DFT results

formula & symmetry & theory & equilibrium volume V0 within the random phase approximation (RPA) [Å^3/atom] & measured \\
\hline
AgAuZn2 & Fm-3m & the RPA on the volume (on r2SCAN's orbitals) & 15.55 & volume 15.60 Å³/atom (diffraction) \\
sodium lithium vanadium oxide NaLiV2O6 & C2/c & the RPA on the volume (on PBEsol's orbitals) & 13.41 & volume 13.27 Å³/atom (diffraction) \\
Al2 Be1 N4 Si1 & I-42m & the RPA on the volume (on r2SCAN's orbitals) & 9.49 & - \\
CsAgI2 & Cmcm & the RPA on the volume (on r2SCAN's orbitals) & 39.93 & - \\